r²SCAN+rVV10 predicts that BaTe3 (space group Pmm2) has a barium 5p occupation number per atom of 6.0, an occupied Ba 5p band centre relative to E_F of -13.84 eV, a tellurium 5s occupation number per atom of 1.9, an occupied Te 5s band centre relative to E_F of -11.08 eV, a tellurium 5p occupation number per atom of 4.5 and an occupied Te 5p band centre relative to E_F of -2.63 eV.
r²SCAN+U gives FeAlF5 (space group C2/m) a largest atom-resolved magnetic moment of 3.42 μ_B, a magnetization of 0.00 T and a ferromagnetic stabilization energy relative to the lowest competing magnetic order of -1 meV per magnetic atom.
r²SCAN+rVV10 predicts that monoclinic FeTaTe3 (space group P21/m) (temperature: 600 K) has a median group velocity of heat-carrying phonons along the direction of lowest thermal conductivity of 0.91 km s⁻¹ and a median lifetime of heat-carrying phonons along the direction of lowest thermal conductivity of 39 ps.
DFT (r2SCAN) predicts that hexagonal Zr6PdGe2 (space group P-62m) has a lightness (L*) of 79, a CIELAB a* of -2, a color parameter b* of 5 and a CIELAB chroma C* of 5.
vdW-DF gives Ca3V2O8 (space group C2/m) (-1.5% uniaxial strain along [010]) a calculated band gap E_g of 3.5 eV. Experiment gives unstrained Ca3V2O8 (R3c) an optical gap of 3.5 eV (fundamental absorption boundary, optical absorption).
PET-OMAD-S (machine-learned potential) gives cubic Ba3CaSe4 (space group Pm-3m) a transverse acoustic velocity v_T in polycrystalline form of 2.176 km s⁻¹ and an elastic Debye temperature θ_D of 224.1 K.
r²SCAN with spin–orbit coupling predicts that CB electrons in monoclinic protactinium oxytribromide (PaOBr3) (space group C2/m) (remark: The electrons are so heavy that they may hop rather than move in bands, which the calculation assumes) has a thermopower at room temperature for a doping level of 1e+18 cm⁻³ of -811 uV/K, a thermopower at room temperature for a doping level of 1e+19 cm⁻³ of -612 uV/K, a thermopower at room temperature for a doping level of 1e+20 cm⁻³ of -413 uV/K and a thermopower at room temperature for a doping level of 1e+21 cm⁻³ of -205 uV/K.
r²SCAN+U shifted to the HSE06 gap gives triclinic SrCoRhO6 (space group P1) a zero-frequency electronic refractive index of 2.86, a high-frequency dielectric constant of 8.15, a 589 nm refractive index of 3.38, a long-wavelength refractive-index anisotropy of 0.575, a 589 nm birefringence of 0.984 and an absorption threshold for vertical transitions at α = 1 μm⁻¹ of 1.55 eV.
DFT (r2SCAN) gives the 193Ir Mössbauer effect in cubic CrIrGa2 (space group Fm-3m) an Ir Mössbauer shift δ (w.r.t. Ir metal) of -0.52 mm/s and a nuclear quadrupole splitting of Ir of 0.00 mm/s.
DFT (r2SCAN) predicts that tetragonal La2ZnTi2O8 (space group P-4m2) (temperature: 300 K) has a median phonon group velocity (heat-carrying modes, κ_max direction) of 2.5 km s⁻¹ and a median phonon scattering time for heat-carrying modes in the direction of best heat conduction of 7.4 ps.
PBEsol+SOC predicts that a (001) slab of tetragonal NpS2 (space group P4/nmm) (22.4 Å thick film) has a magnetic moment per atom of 1.0 μB/atom.
DFT (r2SCAN) predicts that a random solid solution of (IrxRh1−x)2P (x = 0.738) (space group Fm-3m) has a ΔH_mix of -2.1 meV/atom, an enthalpic interaction parameter of -0.016 eV per shared site, a calculated density of 14.42 g cm⁻³ and a relative volume deviation from Vegard's law of 0.0 %.
r²SCAN+rVV10 gives Te0.56Ge0.24As0.14Sb0.06 glass (remark: a learned potential made the glass) a mass density (ρ) of 5.345 g cm⁻³, a Young modulus of 22.262 GPa, a mean coordination of 2.720, a mean bond length ⟨d⟩ of 2.663 Å and a formation energy of 0.055 eV per atom.
r²SCAN linear response predicts that tetragonal MgOs2O6 (space group P42/mnm) (transition: Néel) has a T_N^MFA (linear response) of 1104 K, a Curie-Weiss temperature from linear response of -1153 K, a linear-response magnon bandwidth W of 304 meV and a spin-wave velocity v_sw from linear-response theory of 109.8 km s⁻¹.
DFT (r2SCAN) gives hexagonal ScCr6Si6 (space group P6/mmm) a ħω_p (intraband, unscreened) of 4.15 eV, a smallest eigenvalue of the unscreened plasma frequency tensor of 3.64 eV, a first (lowest) plasmon energy of 20.17 eV, a total solar absorptance of an opaque surface of 45 %, a light transmittance τ_v of a 10 nm layer of 25 % and a width of the hyperbolic frequency range of 0.00 eV.
DFT (r2SCAN) predicts that BaAl2Sb2O7 (space group R32) (remark: signs depend on the cell's orientation) has a r11 Pockels coefficient of 1.12 pm/V and a r41 Pockels coefficient of 0.55 pm/V.
DFT (r2SCAN) predicts that monoclinic TiPd2Cu2 (space group C2/m) has an average Bader volume of Ti of 9.5 Å3, an average Bader volume of Pd of 16.9 Å3 and an average Bader volume of Cu of 12.5 Å3.
r²SCAN with HSE06 band edges predicts that aluminum incorporated on the germanium sublattice in triclinic K3Ge(OH)S3·H2O (space group P-1) (remark: further charges may be stable) has a PL FWHM (300 K, electron capture, initial charge 0) of 0.68 eV.
HSE06+BSE predicts that SnGeO3 (space group P21/m) has a binding energy of the lowest Q = 0 exciton of 0.613 eV and a first bright exciton energy E_X of 2.283 eV.
r²SCAN+rVV10 gives rhombohedral Sb2Te3(0001) covered by rhombohedral RbSmS2(0001) a work of separation W_sep of 0.232 J/m², a minimum interfacial distance of 3.87 Å and an interface dipole of -1.94 eV.
WC gives cubic LiNbCoAl (space group F-43m) an electron band mass of 0.26 m₀.
DFT (r2SCAN) gives Ba2ZnGa2 (space group Immm) a calculated band gap E_g of 0.0 eV.
DFT (r2SCAN) gives orthorhombic Mo2CuGa5 (space group Cmmm) a lightness (L*) of 76, a CIELAB a* of -1, a color parameter b* of 0.00 and a CIELAB chroma C* of 1.
r²SCAN+U predicts that monoclinic LaMoO4 (space group C2/c) has a calculated minimum direct band gap of 1.14 eV.
Boltzmann equation in r²SCAN+rVV10, with Cd's mass set to 200.6 predicts that Cu2CdSnTe2Se2 (space group C2) (temperature: 300, mass of: Cd, mass: 200.6) has a wave-like tunneling fraction of the lattice thermal conductivity at room temperature from the Boltzmann transport equation in r2SCAN with the mass of one element altered of 2.23 %, a r2SCAN BTE 4ph share of heat-carrying phonon scattering at room temperature with mass substitution on one element of 17.7 %, a κ-weighted median phonon MFP at room temperature with mass substitution on one element (Boltzmann transport, r2SCAN meta-GGA) of 118.9 nm, a lattice thermal conductivity along the a axis at room temperature from the Boltzmann transport equation in r2SCAN with the atomic mass of one element changed of 3.03 W/(m K), a b-axis lattice thermal conductivity at room temperature (BTE, r2SCAN) with the atomic mass of one element changed of 3.43 W/(m K) and a r²SCAN Boltzmann transport lattice thermal conductivity κ_lat along c at room temperature with an artificial mass for one element of 3.46 W/(m K).
r²SCAN+rVV10 predicts that columbite CaNb2O6(100) covered by cubic Ir(110) has a minimum interfacial distance of 2.14 Å and an interface dipole of 4.45 eV.
r²SCAN+rVV10 gives tetragonal bismuth oxyselenide (Bi2O2Se) (space group I4/mmm) a formation energy per atom of -1.1 eV per atom. As measured, it has a formation enthalpy of -437.7 kJ/mol (298 K, temperature dependence of measured decomposition pressure).
DD-RSH-CAM gives a missing fluorine atom in tilasite (CaMg(AsO4)F) an E(+/-) - E_VBM of 6.09 eV and an E_CBM - E(+/-) of 2.75 eV.
hybrid DFT (HSE06) predicts that hydrogen at an interstitial site next to nitrogen incorporated on the selenium sublattice in 2H-tungsten diselenide has a binding energy of the complex (isolated defects minus complex) for E_F at the VBM of 1.91 eV, a binding energy of the complex (isolated defects minus complex) for E_F at midgap of 2.26 eV, a binding energy of the complex (isolated defects minus complex) for E_F at the CBM of 1.99 eV and a binding energy of the complex (isolated defects minus complex) for neutral pair from neutral constituents of 3.08 eV.
isotropic Eliashberg theory in r²SCAN gives trigonal Y2NbC2 (space group P-3m1) (spin-orbit: if heavy) a superconducting critical temperature T_c from the isotropic Eliashberg equations of 0.3 K.
G0W0+BSE predicts that Li6TaBiO8 (space group Fmm2) (-3% uniaxial strain along [010]) has a binding energy of the lowest Q = 0 exciton of 1.349 eV, a first bright exciton energy E_X of 3.432 eV and a BSE refractive index at 589 nm of 1.987.
r²SCAN with HSE06 band edges predicts that Sb vacancy in Ga2SbP (space group I-42d) (remark: further charges may be stable) has a zero-phonon energy for electron capture at a centre of charge +1 of 0.89 eV, a relaxation energy for electron capture in charge state +1 of 0.25 eV, an average phonon energy for electron capture in charge state +1 of 17 meV, a classical energy barrier to non-radiative electron capture by the defect in charge state +1 of 0.42 eV, a PL band maximum ħω_max for radiative capture of a CBM electron in charge state +1 of 0.64 eV and a PL FWHM (300 K, electron capture, initial charge +1) of 0.27 eV.